Calculated properties

Compound & Space group & Case & Functional & Result & measured \\
\hline
ordered Cd$_{0.5}$Zn$_{0.5}$Te & P-4m2, tetragonal & - & PET-OMAD-S (machine-learned potential) & lowest optical phonon at the zone centre (negative if imaginary) 33.72 cm⁻¹; mean linear thermal expansion coefficient at 300 K 6.648 10⁻⁶/K; mean Grüneisen parameter at 300 K 0.665; heat capacity at constant pressure at 300 K 48.62 J/(mol K); entropy at 298.15 K 88.68 J/(mol K) & - \\
rock-salt CsCl & Fm-3m & - & DFT-PBEsol & mean linear thermal expansion coefficient at 300 K 36.33 10⁻⁶/K; mean Grüneisen parameter at 300 K 1.625; heat capacity at constant pressure at 300 K 51.82 J/(mol K); entropy at 298.15 K 104.66 J/(mol K) & CsCl (Pm-3m): linear thermal expansion coefficient = 46.3 10⁻⁶/K (293 K), Grüneisen parameter = 1.97 (expansion), heat capacity = 52.5 J/(mol K) (298.15 K), standard entropy = 101.17 J/(mol K) (298 K) \\
hcp Re & P63/mmc & - & PET-OMAD-S (machine-learned potential) & lowest optical phonon at the zone centre (negative if imaginary) 113.8 cm⁻¹; mean linear thermal expansion coefficient at 300 K 6.849 10⁻⁶/K; thermal expansion coefficient across the c axis at 300 K 4.381 10⁻⁶/K; thermal expansion coefficient along the c axis at 300 K 11.79 10⁻⁶/K; mean Grüneisen parameter at 300 K 2.475; heat capacity at constant pressure at 300 K 24.47 J/(mol K) & linear thermal expansion coefficient = 6.63 10⁻⁶/K (hcp), linear thermal expansion coefficient = 6.7 10⁻⁶/K (hcp (A3), in the basal plane, 293 to 773 K), linear thermal expansion coefficient = 6.25 10⁻⁶/K (along c, 293 to 1200 K), Grüneisen parameter = 2.44, heat capacity = 25.5 J/(mol K) (293 to 373 K) \\
Zn2SbN3 & Imm2 & temperature: 300 & PET-MAD, anharmonic (SCPH), at 300 K, on a structure that the potential relaxed and DFT didn't & volume at 300 K by SCPH in a learned potential 13.05 Å³ per atom; vibrational entropy at 300 K by SCPH in a learned potential 120.0 J/(mol K) & - \\
NaScTe$_2$ & R-3m, rhombohedral & - & r2SCAN+rVV10, harmonic, at constant volume & harmonic heat capacity at 298 K by r2SCAN 96.4 J/(mol K) & - \\
monoclinic Li$_2$O$_3$Ti & - & - & PBEsol, harmonic & ratio of the lowest phonon gap's upper edge to its lower (1 if there is no gap) by PBEsol 1; zero-point energy by PBEsol 70.7 meV per atom; vibrational entropy at 298 K by PBEsol 94.8 J/(mol K) & standard entropy = 91.8 J/(mol K) (298.15 K) \\
FeB-type LaSi & Pnma & - & PET-OMAD-S (machine-learned potential) & lowest optical phonon at the zone centre (negative if imaginary) 81.51 cm⁻¹; mean linear thermal expansion coefficient at 300 K 12.61 10⁻⁶/K; mean Grüneisen parameter at 300 K 1.574; heat capacity at constant pressure at 300 K 47.90 J/(mol K); entropy at 298.15 K 70.60 J/(mol K) & linear thermal expansion coefficient = 8.3 10⁻⁶/K (293 to 793 K) \\
wurtzite GaN & - & - & DFT-PBEsol & lowest optical phonon at the zone centre (negative if imaginary) 137.9 cm⁻¹; mean linear thermal expansion coefficient at 300 K 3.854 10⁻⁶/K; thermal expansion coefficient across the c axis at 300 K 3.925 10⁻⁶/K; thermal expansion coefficient along the c axis at 300 K 3.711 10⁻⁶/K; mean Grüneisen parameter at 300 K 0.839; heat capacity at constant pressure at 300 K 35.64 J/(mol K) & linear thermal expansion coefficient = 5.59 10⁻⁶/K (hexagonal), linear thermal expansion coefficient = 5.59 10⁻⁶/K (hexagonal, in the basal plane), linear thermal expansion coefficient = 3.17 10⁻⁶/K (along c, 300 K), heat capacity = 35.16 J/(mol K) (300 K, handbook value) \\
halite (ClNa) & - & - & DFT-PBE & mean linear thermal expansion coefficient at 300 K 39.50 10⁻⁶/K; mean Grüneisen parameter at 300 K 1.673; heat capacity at constant pressure at 300 K 50.82 J/(mol K); entropy at 298.15 K 73.42 J/(mol K) & linear thermal expansion coefficient = 39.5 10⁻⁶/K (283 K), Grüneisen parameter = 1.63 (298 K, from measured expansion, compressibility, heat capacity), heat capacity = 51.4 J/(mol K) (granulated salt), standard entropy = 72.13 J/(mol K) (298.15 K) \\
ordered Sr$_{0.5}$Ca$_{0.5}$AgI$_3$ & R-3, rhombohedral & temperature: 300 & self-consistent phonons (a learned potential corrected by PBEsol, on DFT's structure as the potential relaxed it when warm) & vibrational entropy at 300 K by SCPH in a potential corrected to PBEsol 280.5 J/(mol K) & - \\
Lu$_2$O$_5$RbSc & P-6m2, hexagonal & - & PBEsol, harmonic, at constant volume & harmonic heat capacity at 298 K by PBEsol 185.4 J/(mol K) & - \\
ordered In$_{0.5}$Al$_{0.5}$P$_{0.5}$Sb$_{0.5}$ & P3m1, trigonal & - & DFT-PBEsol & lowest optical phonon at the zone centre (negative if imaginary) 46.74 cm⁻¹; mean linear thermal expansion coefficient at 300 K 4.076 10⁻⁶/K; thermal expansion coefficient across the c axis at 300 K 4.307 10⁻⁶/K; thermal expansion coefficient along the c axis at 300 K 3.613 10⁻⁶/K; mean Grüneisen parameter at 300 K 0.519; heat capacity at constant pressure at 300 K 45.42 J/(mol K) & - \\
Mg5Ni2Ge & I4/mcm & - & PBEsol, quasi-harmonic to first order, at constant pressure, with the electrons' part, if any & heat capacity at constant pressure at 300 K by PBEsol 190.4 J/(mol K) & - \\
AgBiSe$_3$Sn & P3m1, trigonal & element: Ag & PET-MAD, harmonic (on a structure that the potential relaxed and DFT didn't) & ratio of the lowest phonon gap's upper edge to its lower (1 if there is no gap) by a learned potential 1; zero-point energy by a learned potential 16.1 meV per atom; vibrational entropy at 298 K by a learned potential 297.6 J/(mol K); harmonic heat capacity at 298 K by a learned potential 147.0 J/(mol K); mean frequency of Ag's vibrations by a learned potential 57 cm⁻¹; root-mean-square displacement of Ag along one axis at 298 K by a learned potential 0.167 Å & - \\
CNZr$_2$ & P4/mmm, tetragonal & - & PET-OMAD-S (machine-learned potential) & entropy at 298.15 K 70.00 J/(mol K) & - \\
AsKSn & P6$_3$mc, hexagonal & - & PET-OMAD-S (machine-learned potential) & entropy at 298.15 K 129.60 J/(mol K) & - \\
CCo$_3$Sc & Pm-3m, cubic & - & r2SCAN, harmonic, at constant volume & harmonic heat capacity at 298 K by r2SCAN 104.5 J/(mol K) & - \\
Pd$_4$Se & Cmcm, orthorhombic & - & a learned potential, harmonic, at constant volume, on a structure that the potential relaxed and DFT didn't & harmonic heat capacity at 298 K by a learned potential 119.0 J/(mol K) & Pd4Se (P-421c): heat capacity = 137 J/(mol K) (298.15 K, calorimetry) \\
delta′-Al$_3$Li & Pm-3m, cubic & - & DFT-PBEsol & mean linear thermal expansion coefficient at 300 K 17.79 10⁻⁶/K; mean Grüneisen parameter at 300 K 1.547; heat capacity at constant pressure at 300 K 91.84 J/(mol K); entropy at 298.15 K 97.44 J/(mol K) & - \\
Hf2CN & P4/mmm & - & DFT-PBEsol & mean linear thermal expansion coefficient at 300 K 5.634 10⁻⁶/K; mean Grüneisen parameter at 300 K 1.715; heat capacity at constant pressure at 300 K 77.48 J/(mol K); entropy at 298.15 K 81.20 J/(mol K) & - \\
CdSnTe$_4$Tl$_2$ & I-42m, tetragonal & element: Tl & PBEsol, harmonic, at constant volume & harmonic heat capacity at 298 K by PBEsol 196.0 J/(mol K) & - \\
maldonite (Au$_2$Bi) & - & - & DFT-PBEsol & lowest optical phonon at the zone centre (negative if imaginary) 19.05 cm⁻¹; mean linear thermal expansion coefficient at 300 K 17.16 10⁻⁶/K; mean Grüneisen parameter at 300 K 3.214; heat capacity at constant pressure at 300 K 78.06 J/(mol K); entropy at 298.15 K 166.89 J/(mol K) & - \\
NaBa2O & I4/mcm & - & PET-MAD, harmonic, at constant volume, on a structure that the potential relaxed and DFT didn't & harmonic heat capacity at 298 K by a learned potential 94.8 J/(mol K) & - \\
ordered Mg$_{0.5}$Cd$_{0.5}$Se & R3m, rhombohedral & - & DFT-PBEsol & lowest optical phonon at the zone centre (negative if imaginary) 42.39 cm⁻¹; mean linear thermal expansion coefficient at 300 K 4.476 10⁻⁶/K; mean Grüneisen parameter at 300 K 0.464; heat capacity at constant pressure at 300 K 47.18 J/(mol K); entropy at 298.15 K 75.64 J/(mol K) & - \\